[r²SCAN] Sc₃ZrSi₈ [Pmm2, #25]: average volume per atom = 16.8 Å³/atom
[r2SCAN+rVV10] BaAs₃ [C2/m, #12]: average volume per atom = 27.4 Å³/atom
[GGA-PBEsol] Mg₂Hg [Pnma, #62]: average volume per atom = 20.8 Å³/atom; vs measured: volume 21.05 Å³/atom (diffraction)
[HSE06+D3] Ga₅H₉ [I4mm, #107], under 2 GPa: average volume per atom = 14.1 Å³/atom
[HSE] NaLa₂TaO₆ [P2₁/c, #14]: average volume per atom = 13.9 Å³/atom
[HSE] SnGe7C4 [P3m1], -0.5% uniaxial strain along [11-20]: average volume per atom = 15.8 Å³/atom
[GGA-PBEsol] rhombohedral BTO, +1.6% (0001) biaxial strain: average volume per atom = 13.0 Å³/atom; vs measured: unstrained BaTiO3 (R3m): volume 12.85 Å³/atom (diffraction)
[PET-MAD-S 1.6 (machine-learned potential)] Mg₄Zn₃HgF₈ [R3̄m, #166]: average volume per atom = 16.4 Å³/atom
[r2SCAN+rVV10] krypton [P6₃/mmc, #194], under 4 GPa: average volume per atom = 31.7 Å³/atom
[HSE12s] calcium ferrite-type strontium scandate: average volume per atom = 12.3 Å³/atom
[r²SCAN] PrFeSi₂ [Cmcm, #63]: average volume per atom = 18.1 Å³/atom; vs measured: volume 17.55 Å³/atom (diffraction)
[vdW-DF-cx] LaTaN₂S [P4mm, #99]: average volume per atom = 17.6 Å³/atom
[r²SCAN] La₂Ni₄In₅ [Fmmm, #69]: average volume per atom = 21.2 Å³/atom
[r2SCAN+rVV10] Y₆GeTe₂Se₃ [C2/m, #12]: average volume per atom = 25.8 Å³/atom
[HSE] Ba2SnTe3 [C2/c], +0.75% biaxial strain in the (001) plane: average volume per atom = 41.1 Å³/atom
[HSE] Mg₇GeMo₁₆O₅₆ [P1, #1]: average volume per atom = 16.5 Å³/atom